RbAg2F5 (Cmmm)
functional: r2SCAN meta-GGA
volume: 16.1 Å³/atom

SrTiTeO6 (P312)
functional: HSE06 hybrid DFT
net magnetic moment: 0.00 μB/atom

CsCl-type NiAl
functional: DFT (PBE)
density of states within about 0.2 eV of the Fermi level: 0.427 states/eV per atom
mean Fermi velocity: 6.885 10⁵ m/s
shear modulus (Hill average): 70.72 GPa
Young's modulus (Hill average): 184.8 GPa
elastic constant C11: 203.0 GPa
elastic constant C12: 137.7 GPa
lab value: shear modulus = 70 GPa (single crystal, aggregate average of measured single-crystal constants), Young's modulus = 206 GPa (B2), C11 = 204.6 GPa (single crystal), C12 = 135.4 GPa (single crystal)

EuCd2 (No. 74)
functional: r2SCAN meta-GGA
volume: 27.4 Å³/atom